wurtzite GaN (P63mc): calculated and measured properties

### C12
| source | value | notes |
|---|---|---|
| experiment | 145 GPa | wurtzite |
| Stillinger-Weber (force field) | 140 GPa | calculated |
| LDA | 135.4 GPa | calculated |
| HSE06+D3 | 144 GPa | calculated |
| PBE | 111.6 GPa | calculated |
| PBEsol+D3(BJ) | 125.4 GPa | calculated |
| rVV10 | 108 GPa | calculated |
| vdW-DF-cx | 125 GPa | calculated |
| rev-vdW-DF2 | 118 GPa | calculated |
| vdW-DF2 | 87.4 GPa | calculated |
| BEEF-vdW | 106 GPa | calculated |
| MACE-MPA-0+D3(BJ) (machine-learned potential) | 112.4 GPa | calculated |
| SevenNet-l3i5 (machine-learned potential) | 129 GPa | calculated |
| PBE0 | 134 GPa | calculated |
| CHGNet 0.3.0 (machine-learned potential) | 203.6 GPa | calculated |

### Lattice thermal conductivity at 300 K
| source | value | notes |
|---|---|---|
| experiment | 2 W/(cm K), or 200 W/(m K) | thermal conductivity, approximate |
| PET-OMat-S (machine-learned potential) | 188.6 W/(m K) | calculated |
| PBEsol | 223.9 W/(m K) | calculated |
| PET-OMAD-S+D3(BJ) (machine-learned potential) | 224.2 W/(m K) | calculated |
| Slack's formula on r2SCAN's elastic constants | 43.2 W/(m K) | calculated |
| PET-MAD-S 1.6 (machine-learned potential) | 216.3 W/(m K) | calculated |
| Boltzmann equation in r2SCAN | 230.5 W/(m K) | calculated |
| PET-OMAD-S (machine-learned potential) | 206.1 W/(m K) | calculated |
| r²SCAN | 232.8 W/(m K) | calculated |
| Boltzmann equation in the hybrid HSE06 | 235.1 W/(m K) | calculated |
| Slack's formula on r2SCAN+rVV10's elastic constants | 41.3 W/(m K) | calculated |
| PET-OMat-S+D3(BJ) (machine-learned potential) | 213.2 W/(m K) | calculated |
| Boltzmann equation in the hybrid HSE06, by the Boltzmann equation in HSE06 | 235 W/(m K) | calculated |

### Transverse speed of sound
| source | value | notes |
|---|---|---|
| experiment | 4.444 km/s | single crystal, average of measured single-crystal elastic constants |
| GFN1-xTB (tight binding) | 3.14 km/s | calculated |
| PET-MAD-S 1.6+D3(BJ) (machine-learned potential) | 4.222 km/s | calculated |
| LDA | 4.241 km/s | calculated |
| PET-OMat-S+D3(BJ) (machine-learned potential) | 4.374 km/s | calculated |
| r²SCAN | 4.324 km/s | calculated |
| Stillinger-Weber (force field) | 4.179 km/s | calculated |
| revPBE+D3(BJ) | 4.156 km/s | calculated |
| PBEsol | 4.187 km/s | calculated |
| PBE | 4.197 km/s | calculated |
| RPBE | 4.065 km/s | calculated |
| r2SCAN+rVV10, from the elastic constants | 4.3 km/s | calculated |
| r2SCAN+D3(BJ) | 4.313 km/s | calculated |
| SevenNet-l3i5 (machine-learned potential) | 4 km/s | calculated |
| HSE06 | 4.375 km/s | calculated |

### Poisson's ratio
| source | value | notes |
|---|---|---|
| experiment | 0.255 | isotropic average of measured elastic constants |
| experiment | 0.18 | single crystal, 298 K |
| experiment | 0.183 | 298 K |
| experiment | 0.23 | wurtzite |
| PBEsol | 0.261 | calculated |
| LDA | 0.264 | calculated |
| PBE0 | 0.256 | calculated |
| PET-OMat-S+D3(BJ) (machine-learned potential) | 0.228 | calculated |
| HSE06+D3 | 0.265 | calculated |
| r2SCAN0 | 0.259 | calculated |
| PET-OMat-S (machine-learned potential) | 0.221 | calculated |
| MACE-MPA-0+D3(BJ) (machine-learned potential) | 0.244 | calculated |
| PET-MAD-S 1.6 (machine-learned potential) | 0.257 | calculated |
| HSE06 | 0.25 | calculated |
| SevenNet-0+D3(BJ) (machine-learned potential) | 0.298 | calculated |
| PBE | 0.248 | calculated |
| PBE+D3 | 0.257 | calculated |
| SevenNet-l3i5 (machine-learned potential) | 0.271 | calculated |

### Band gap
| source | value | notes |
|---|---|---|
| experiment | 3.44 eV | hexagonal, 298 K |
| experiment | 3.42 eV | wurtzite, 300 K |
| experiment | 3.45 eV | 298 K, direct |
| GW (G0W0@LDA) | 2.94 eV | calculated |
| DD-RSH-CAM with spin-orbit coupling | 3.62 eV | calculated |
| r2SCAN's gap plus its shift to 300 K, by r2SCAN's harmonic phonons, and in part a learned potential's expansion of a structure that it relaxed and DFT didn't, on the r2SCAN structure | 2.04 eV | calculated |
| B3LYP, on the r2SCAN structure | 3.61 eV | calculated |
| PBE0 | 3.92 eV | calculated |
| PBEsol | 1.90 eV | calculated |
| GW (G0W0@PBEsol) | 3.15 eV | calculated |
| G0W0@r2SCAN, on the r2SCAN structure | 3.50 eV | calculated |
| HSE06 with spin-orbit coupling, on the r2SCAN structure | 3.19 eV | calculated |
| mBJ | 3.12 eV | calculated |
| PBE | 1.74 eV | calculated |
| GW (G0W0@r2SCAN) | 3.50 eV | calculated |
| LDA | 1.97 eV | calculated |
| r²SCAN | 2.35 eV | calculated |

### Hole mobility at 300 K
| source | value | notes |
|---|---|---|
| experiment | 30 cm²/(V s) | wurtzite, 300 K |
| experiment | 10 cm²/(V s) | hexagonal, 300 K |
| experiment | 31 cm²/(V s) | 295 K, Hall mobility |
| PBEsol on HSE06 bands with spin–orbit coupling | 59.89 cm²/(V s) | calculated |
| AMSET (r2SCAN's bands fitted to HSE06's, with spin-orbit coupling) | 88 cm²/(V s) | calculated |

### Volume
| source | value | notes |
|---|---|---|
| experiment | 11.52 Å³/atom | diffraction |
| LAK | 11.78 Å³/atom | calculated |
| BEEF-vdW | 11.88 Å³/atom | calculated |
| RPBE+D3 | 12.09 Å³/atom | calculated |
| r2SCAN-L | 11.51 Å³/atom | calculated |
| HISS | 11.14 Å³/atom | calculated |
| optB86b-vdW | 11.59 Å³/atom | calculated |
| PET-MAD (a learned potential that was trained on r2SCAN), at its own relaxed structure and not DFT's | 11.37 Å³/atom | calculated |
| PET-OMat-S+D3(BJ) (machine-learned potential) | 11.52 Å³/atom | calculated |
| HSE06 | 11.37 Å³/atom | calculated |
| PBEsol | 11.37 Å³/atom | calculated |
| PBE | 11.77 Å³/atom | calculated |
| PBEsol+D3(BJ) | 11.33 Å³/atom | calculated |
| revPBE+D3(BJ) | 11.54 Å³/atom | calculated |
| r2SCANh | 11.28 Å³/atom | calculated |

### C11
| source | value | notes |
|---|---|---|
| experiment | 391 GPa | wurtzite |
| experiment | 390 GPa | 298 K |
| experiment | 373 GPa | wurtzite, 300 K |
| OFR2 | 342 GPa | calculated |
| CHGNet 0.3.0 (machine-learned potential) | 320.4 GPa | calculated |
| LDA | 360.3 GPa | calculated |
| revTPSS | 326 GPa | calculated |
| revPBE | 312 GPa | calculated |
| HSE06 | 366.9 GPa | calculated |
| SCAN | 373 GPa | calculated |
| r²SCAN | 362.9 GPa | calculated |
| PBEsol+D3(BJ) | 330.4 GPa | calculated |
| revPBE+D3(BJ) | 330.6 GPa | calculated |
| PBE | 323.4 GPa | calculated |
| GFN1-xTB (tight binding) | 175.6 GPa | calculated |
| r2SCAN+D3 | 368 GPa | calculated |
| PBEsol | 345.9 GPa | calculated |

### Formation energy
| source | value | notes |
|---|---|---|
| experiment | -160 kJ/mol, or -0.81 eV/atom | formation enthalpy, 298 K, thermochemical tables |
| experiment | -160 kJ/mol, or -0.85 eV/atom | formation enthalpy |
| r2SCANh | -0.675 eV/atom | calculated |
| LDA | -0.808 eV/atom | calculated |
| HSE06+D3 | -0.659 eV/atom | calculated |
| PBE | -0.46 eV/atom | calculated |
| HSEsol | -0.666 eV/atom | calculated |
| HSE06 | -0.559 eV/atom | calculated |
| revPBE+D3 | -0.515 eV/atom | calculated |
| PBE0 | -0.573 eV/atom | calculated |
| optB88-vdW | -0.578 eV/atom | calculated |
| BEEF-vdW, with its ensemble's spread | -0.396 eV/atom | calculated |
| revTPSS | -0.477 eV/atom | calculated |
| PBEsol | -0.61 eV/atom | calculated |
| PET-OMat-S+D3(BJ) (machine-learned potential) | -0.619 eV/atom | calculated |
| r²SCAN | -0.653 eV/atom | calculated |

### Entropy at 300 K
| source | value | notes |
|---|---|---|
| experiment | 36.5 J/(mol K) | standard entropy, powder, 298 K, heat-capacity calorimetry |
| r²SCAN | 32.04 J/(K mol GaN) | calculated |
| PET-OMAD-S (machine-learned potential) | 33.8 J/(K mol GaN) | calculated |
| PBEsol | 32.96 J/(K mol GaN) | calculated |